ordered Cd0.5Mg0.5Te (P4/mmm) by TM -> calculated band gap 0.00 eV
nickel diselenide (P-3m1) by OFR2 (remark: doubtful: it includes the strain energy of another functional's geometry) -> formation enthalpy -0.35 eV per atom [measured: NiSe2 (Pa-3): formation enthalpy -109 kJ/mol (at 298 K)]
Ge2TeS (P21/m), electrons by r2SCAN with spin–orbit coupling (remark: The undoped crystal's own electrons and holes change the coefficient by 10 μV/K or more up to 10¹⁸ per cm³ at 600 K and up to 10¹⁹ at 900 K, and the second set's often at heavier doping and lower temperature too. Those values, of which some even have their sign reversed, hang on the gap, and on giving electrons and holes the same relaxation time. r2SCAN usually makes a gap too narrow. HSE06 gives these bands a gap of 0.83 eV) -> peak thermoelectric power factor per relaxation time at 300 K for a thermopower magnitude of 100 μV/K or more 7.1 ×10¹⁰ W/(m K² s)
Mg2Pd3Bi2 intermetallic (R3m) by r2SCAN -> absorption cross section per unit volume of a small sphere in water from 400 to 700 nm 15 μm²/μm³, absorption cross section per unit volume of a small sphere in water from 700 to 1350 nm 9.8 μm²/μm³